Simulation summary

Compound; Symmetry; Case; Functional; Remark; Volume [A^3/atom]; observed
monoclinic ZnIn6Bi; C2/m; -; DFT (r2SCAN); -; 26.1; -
monoclinic Sc3SiSe2; C2/c; -; DFT (r2SCAN); -; 20.5; -
cubic NbWMo2; Fm-3m; -; revTPSS; -; 16.0; -
monoclinic KTl2NpBr8; C2/m; -; r²SCAN+rVV10; -; 37.1; -
tetragonal MgGe2As2; I41/amd; -; r²SCAN+rVV10; -; 24.3; -
Mn2Ge; P63/mmc; +0.5% biaxial strain in the (0001) plane; hybrid DFT (HSE06); doubtful; 16.7; -
tetragonal TmCu2Ge2; I4/mmm; -; DFT (r2SCAN); -; 16.3; volume 16.46 Å³/atom (diffraction)
BaAgPSb (Sb fraction 0.767); P63/mmc; random-alloy phase; r²SCAN+rVV10; -; 29.9; -
In5GaN6; P2/m; -; DFT (LDA); -; 11.9; -
hexagonal HfBeB; P-6m2; -; DFT (r2SCAN); -; 11.2; -
Ti3Nb; Fm-3m; -; DFT (r2SCAN); -; 17.7; -
orthorhombic RbY2Cu3S5; Cmcm; -; DFT (r2SCAN); -; 20.6; -